Simulation summary

Nb4Mo3Pt (Pmmm, orthorhombic), +4.5% biaxial strain parallel to (001) | GAM | volume 18 Å³/atom
Tl3NbSe2S2 (Fmm2, orthorhombic) | r2SCAN+rVV10 | volume 29 Å³/atom
Cd2SnPbPAs3 (P1, triclinic) | r2SCAN-L | volume 29 Å³/atom
wurtzite ZnO | DFT-PBEsol | volume 12 Å³/atom [experiment: volume 11.90 Å³/atom (293 K, diffraction)]
CrSnO2 (P63/mmc, hexagonal), -0.75% biaxial strain parallel to (11-20) | PET-OMat-S (machine-learned potential) | volume 14 Å³/atom
ordered Hf0.5Ti0.5Fe (Fm-3m, cubic) | DFT (r2SCAN) | volume 14 Å³/atom
C54 TiGe2 (Fddd, orthorhombic) | MS-PBEl | volume 16 Å³/atom [experiment: volume 15.97 Å³/atom (diffraction)]
C8H6F3NO (P-1, triclinic) | HSE06+D3(BJ) | volume 10 Å³/atom [experiment: volume 10.30 Å³/atom (150 K, diffraction)]
K3UF7 (I41/a, tetragonal) | r2SCAN+U | volume 17 Å³/atom [experiment: volume 17.72 Å³/atom (diffraction)]
AlHf2NbO8 (I-4m2, tetragonal) | DFT-PBEsol | volume 12 Å³/atom
double perovskite La2NiIrO6 | r2SCAN+U | volume 12 Å³/atom
Ba2Zn3Sn (Pmm2, orthorhombic) | PET-OMat-S (machine-learned potential) | volume 31 Å³/atom